With DD-RSH-CAM, we obtain for Li_Be in Zn4BeS5 (space group I-4m2) (remark: further charges may be stable) a transition level (+1/-1) above Ev of 0.45 eV and a transition level (+1/-1) below Ec of 4.01 eV. With r²SCAN+U+rVV10, we obtain for CoBr2 (space group P-3m1) (at 300 K) a κph of 3.5 W/(m·K), a κ_lat without phonon-isotope scattering of 3.6 W/(m·K), a lattice thermal conductivity at a grain size of 100 nm of 2.9 W/(m·K), a lattice component of thermal diffusivity of 2.2 mm²/s, a constant-volume volumetric heat capacity ρc_v of 1.62 MJ/(m³ K) and a specific-heat-weighted anharmonic phonon linewidth in percent of frequency of 2.9. Calculations on a (21-1)-oriented surface of La3Y13O24 (space group C2) (terminated by 2 O, with O beneath, from the bulk band edges) with r²SCAN yield a surface electron affinity of 1.60 eV. With r²SCAN, we obtain for an electron trapped by its own lattice distortion in orthorhombic As2O5 (remark: no self-trapped carrier was found) a trapping energy E_trap of 0.00 eV. With r²SCAN with spin–orbit coupling, we obtain for holes in ThNBr (space group P4/nmm) a 600 K Seebeck coefficient when doped to 1e+18 carriers per cubic centimeter of 773 μV/K, a 600 K Seebeck coefficient when doped to 1e+19 carriers per cubic centimeter of 575 μV/K, a 600 K Seebeck coefficient when doped to 1e+20 carriers per cubic centimeter of 377 μV/K and a 600 K Seebeck coefficient when doped to 1e+21 carriers per cubic centimeter of 183 μV/K. With HISS, we obtain for a (100)-oriented surface of Rh3Pt (space group I4/mmm) (7.6 Å film) a mean density of states in a window of roughly ±0.2 eV centred on EF of 1.101 states/eV per atom. Calculations on Ca2Zn2As3 (space group C2/m) with HSE06 with spin–orbit coupling yield an intrinsic conductivity normalised by the relaxation time τ at 600 K of 0.0033 ×10¹⁸ per Ω m s and an intrinsic conductivity normalised by the relaxation time τ at 900 K of 0.074 ×10¹⁸ per Ω m s. Calculations on RbZnPO4 (space group P21) with r²SCAN yield an energy above the convex hull of 0.0 meV/atom, a cohesion energy of 4.74 eV/atom and a mass density of 3.81 g cm⁻³. With r²SCAN, we obtain for EuY3S6 (space group P21/m) an average volume per atom of 23.8 Å³/atom. Calculations on ordered Cs2Mg0.125Hg0.875IBr3 (space group Cm) with HSEsol yield an average volume per atom of 42.6 Å³/atom. Calculations on V_Hf[0] in Hf2ZrNi4Si4 (space group C2/m) (33-atom cell) with PBEsol yield a mean density of states in a window of roughly ±0.4 eV centred on EF of 0.491 states/eV per atom. With r²SCAN, we obtain for Mg2Au2Zn (space group P4/mbm) an interband part of Im ε(ω) at a photon energy of 0.5 eV of 66, an interband part of Im ε(ω) at a photon energy of 0.75 eV of 72, an interband part of Im ε(ω) at a photon energy of 1 eV of 44, an interband part of Im ε(ω) at a photon energy of 1.25 eV of 25, an interband part of Im ε(ω) at a photon energy of 1.5 eV of 15 and an interband part of Im ε(ω) at a photon energy of 2 eV of 7.1. Calculations on VCrRhPt (space group I-4m2) with r²SCAN yield an abs(m_spin) on V (SOC) of 1.24 Bohr magnetons and an abs(m_spin) on Cr (SOC) of 2.81 Bohr magnetons. Calculations on AgCoInF6 (space group P-31c) with r²SCAN+U yield a root-mean-square displacement of fluorine along the c axis at 298 K of 0.167 Å and a F RMS displacement ⊥ c at 298 K of 0.140 Å. With r²SCAN, we obtain for B1 CeN an average volume per atom of 16.4 Å³/atom. In the lab, it shows a volume of 15.73 Å³/atom (diffraction). Calculations on Mg vacancy in Mg4Nb2O9 (space group P-3c1) (site 4d at 1/3 2/3 0.02) with r²SCAN with HSE06 band edges yield a ZPL of the conduction-band-to-defect transition (initial charge state -1) of 3.80 eV, a Franck–Condon relaxation energy on electron trapping by the -1 charge state of 1.40 eV, a mean phonon energy ħω for electron capture at q = -1 of 59 meV, a lower bound on the Huang–Rhys factor S for electron capture in charge state -1 of 23.9, a classical barrier for electron capture by multiphonon emission at a center of charge -1 of 1.03 eV and an Eem (radiative e⁻ capture, initial charge -1) of 2.40 eV. Calculations on Cu4MnSe4 (space group R-3m) with HSE06 yield a calculated energy band gap of 0.00 eV. Calculations on V5Pd4Au6 (space group C2/m) with r²SCAN yield a total magnetic moment per atom of 0.00 Bohr magnetons per atom. With r²SCAN, we obtain for Y5AgS8 (space group I-4) a Fröhlich polaron constant α of conduction electrons of 1.92, a stabilisation energy of the electron polaron of 67 meV, a polaron effective mass m*p (electron) of 1.6 m0, a Fröhlich electron-phonon coupling parameter for holes of 2.31, a hole polaron binding energy of 82 meV and a hole-polaron mass m_pol of 2.4 m0. Calculations on Sc2Pd3Sn2 (space group R3m) with HSE06 yield a calculated energy band gap of 0.00 eV. Calculations on Ca2SnS3 (space group P-3m1) with r²SCAN yield a Pugh's ratio B/G of 1.61, a compressional wave velocity of 5.68 km s⁻¹, a S-wave velocity VS of 3.31 km s⁻¹, an average sound speed v_avg of 3.67 km s⁻¹, a TD of 380 K and a κph,min of 0.83 W/(m·K). With r²SCAN, we obtain for FeCo2PtN (space group P4/mmm) a total magnetic moment per atom of 1.32 Bohr magnetons per atom. With r²SCAN, we obtain for ScNi4As2 (space group P42/mnm) an As 4p orbital occupancy per atom of 3.9 and an occupied As 4p band centre relative to EF of -5.04 eV. With r²SCAN+rVV10, we obtain for Sr2CaInO (space group P4/mmm) a Vzz(Sr) of -3.06 ×10²¹ V/m², a Sr quadrupolar asymmetry parameter ηQ of 0.02, a magnitude of CQ(Sr) of 22.5 MHz, a highest pure quadrupole resonance frequency of strontium of 3.76 MHz, a Vzz(Ca) of -6.66 ×10²¹ V/m² and a Ca quadrupolar asymmetry parameter ηQ of 0.00. Calculations on a (0001)-oriented surface of NaBaP (space group P63/mmc) with r²SCAN (remark: perhaps lowered by a distortion) yield a γ_surf of 0.55 J/m^2. Calculations on SnGeTe (space group P4/nmm) with MACE-MPA-0 (machine-learned potential) (remark: without LO-TO splitting) yield a highest-frequency Γ mode without LO–TO splitting of 118 cm^-1. With r²SCAN, we obtain for Sc2FeRh5B2 (space group P4/mbm) (remark: metallic, and in good metals electrons carry most of the heat) an electronic contribution to the thermal conductivity (WF law, PBEsol, 300 K) of 19 W/(m·K), a Pugh's ratio B/G of 2.07, a compressional wave velocity of 6.37 km s⁻¹, a S-wave velocity VS of 3.45 km s⁻¹, an average sound speed v_avg of 3.85 km s⁻¹, a TD of 487 K and a κph,min of 1.3 W/(m·K). Calculations on Hf2Ni2GaBi (space group I-42d) with HSE06 with spin–orbit coupling yield an undoped Seebeck coefficient at 300 K of -273 μV/K, an undoped Seebeck coefficient at 600 K of -137 μV/K and an undoped Seebeck coefficient at 900 K of -98 μV/K. With r²SCAN, we obtain for ScCrZn4 (space group F-43m) a Vzz(Sc) of 0.00 ×10²¹ V/m², a Vzz(Cr) of 0.00 ×10²¹ V/m², a Vzz(Zn) of 0.30 ×10²¹ V/m², a Zn quadrupolar asymmetry parameter ηQ of 0.00, a magnitude of CQ(Zn) of 0.883 MHz and a highest pure quadrupole resonance frequency of zinc of 0.265 MHz. With PET-OMat-S (machine-learned potential), we obtain for ordered SrHgP0.5As0.5 (space group P-6m2) an E_f of -0.56 eV/atom. Calculations on BaNi2In2 (space group P4/nmm) with r²SCAN yield a Vzz(Ba) of -0.33 ×10²¹ V/m², a Ba quadrupolar asymmetry parameter ηQ of 0.00, a magnitude of CQ(Ba) of 1.89 MHz and a highest pure quadrupole resonance frequency of barium of 0.946 MHz. With r²SCANh, we obtain for NbNOF6 (space group P-1) a calculated energy band gap of 4.62 eV.